First-principles data

CaZnCo2F8 in Cmmm | r²SCAN+U | elastic constant (C11): 193 GPa | elastic constant (C12): 23.2 GPa | elastic constant (C13): 94.9 GPa | elastic constant (C22): 182 GPa | elastic constant (C23): 67.0 GPa | elastic constant (C33): 188 GPa
VIr5 (010) surface in Cmmm, t_film = 11.4 Å | HISS (remark: doubtful: it includes the strain energy of another functional's geometry) | surface energy: 3.3 J/m²
Al–Zn–In–O glass (16.8 at.% Al, 15.1 at.% Zn, 11.2 at.% In and 57 at.% O) | r²SCAN+rVV10 (remark: a learned potential made the glass) | density: 5.10 g/cm³
C5H9N3 in P21/c | r²SCAN+rVV10 | mean Bader charge (C): 0.61 e | mean Bader charge (H): 0.08 e | mean Bader charge (N): -1.26 e
Zn2SiO4 in I-42d | DFT-r2SCAN | largest longitudinal e: 0.19 C/m² | largest longitudinal d: 2.0 pC/N | largest shear d: 12.2 pC/N | size of hydrostatic d: 0.0 pC/N | largest longitudinal g: 24.6 mV m/N | largest thickness coupling k2: 0.2 %
KBa4Sb3O in I4/mcm, calculated at 300 K | r²SCAN+rVV10 | median free path (heat carriers): 25 nm | median speed (heat carriers): 1.8 km/s | median lifetime (heat carriers): 13 ps
L10 MnNi in P4/mmm | DFT-r2SCAN | volume: 12 Å³ per atom; vs experimental value: volume 11.89 Å³/atom (diffraction)
Tl2CaO2 in R-3m | r²SCAN+rVV10 | electron density of states mass: 2.2 m_e | effective density of conduction states at 300 K: 8.2e+19 per cm³ | distance to the next conduction band: 0.50 eV | hole mass: 0.87 m_e | hole density of states mass: 4.7 m_e | effective density of valence states at 300 K: 2.6e+20 per cm³
V4CrRu3 in Pmmm | DFT-r2SCAN | field gradient Vzz (Cr): -2.21 ×10²¹ V/m² | field gradient's asymmetry (Cr): 0.02 | quadrupole coupling size (Cr): 8.01 MHz | highest NQR line (Cr): 4.01 MHz
C38H40Cl6N6O2S2 in P-1, at 0.5 gigapascals | rVV10 | calculated smallest direct gap: 0.609 eV
BaCu3Te3 in P63/m | r²SCAN+rVV10 | density: 6.11 g/cm³ | energy above competing phases: 72 meV/atom | cohesive energy: 3.75 eV/atom | states at Fermi level: 0.50 per eV per atom
BaSbSe2F in P-1 | r²SCAN+rVV10 | bulk modulus: 27 GPa
Sr2ZnO3 in Pnma, interstitial O | r²SCAN with HSE06 band edges (remark: further charges may be stable) | unpaired electrons (charge +1): 1 | unpaired electrons (charge 0): 0.00 | unpaired electrons (charge -2): 0.00
C6H5O4N3 in P21/c, (001) surface | r²SCAN+rVV10 | surface energy: 0.1 J/m²
MnGe2O6 in C2/c | DFT-HSE06 | calculated band gap: 3.3 eV
Hf3Pd3Cu2AuIn3 in Imm2 | PET-OMAD-S (machine-learned potential) | bulk modulus: 139 GPa
LiO2 in R-3m | r²SCAN+rVV10 (remark: the magnetic order is undecided) | magnetic moment: 0.0 μB per atom
HfTi2AgN in P4/mmm | DFT-r2SCAN | states at Fermi level with spin-orbit coupling: 0.42 per eV per atom
Sr2InGaS5 in Cmc21 | DFT-r2SCAN | bulk modulus: 50 GPa
Cs3AlTi2O7 in C2/c | DFT-r2SCAN | volume: 21 Å³ per atom
Sn6SbAs2Te3 in C2/m | r²SCAN+rVV10 | mean Bader charge (Sn): 0.63 e | mean Bader charge (Sb): -0.42 e | mean Bader charge (As): -0.80 e | mean Bader charge (Te): -0.58 e
Zr2Pt2S2Te5Se in Cm | r²SCAN+D3(BJ) | density: 7.519 g/cm³ | mean distance to the nearest neighbour: 2.587 Å | lattice constant a: 12.32 Å | lattice constant b: 7.586 Å | lattice constant c: 8.854 Å | β of the conventional cell: 133.7 °
HfNb2Cu in C2/m | DFT-r2SCAN | volume: 17 Å³ per atom
Li6GeBr8 in Fm-3m | DFT-r2SCAN | mean on site force constant (Li): 16 N/m | mean on site force constant (Ge): 76 N/m | mean on site force constant (Br): 41 N/m